When BaP5 (P21/m, monoclinic) is calculated with r²SCAN+rVV10, the permittivity at 633 nm (ε1) is 9.2 and the permittivity at 633 nm (ε2) is 3.6.
When a (10-12)-oriented surface of LaPdSb (P63/mmc, hexagonal) (outermost layer PdSb, subsurface 2 La) is calculated with r²SCAN+rVV10, the work function is 3.3 eV.
When C8H14CaN4O8S2 (P-1) is calculated with r²SCAN+rVV10, the hole mass (at 8° from b) is 9.1 m_e, the hole mass (at 19° from [1−11]) is 12 m_e and the hole mass (at 24° from [10−1]) is 16 m_e.
We ran DFT-r2SCAN on EuZn2As2 (P-3m1, trigonal) and found that its net magnetic moment is 1.4 μB/atom. Experiment gives EuZn2As2 (P-3m1) a saturation moment per atom of 1.4 μB (trigonal, single crystal, 2 K, VSM magnetization).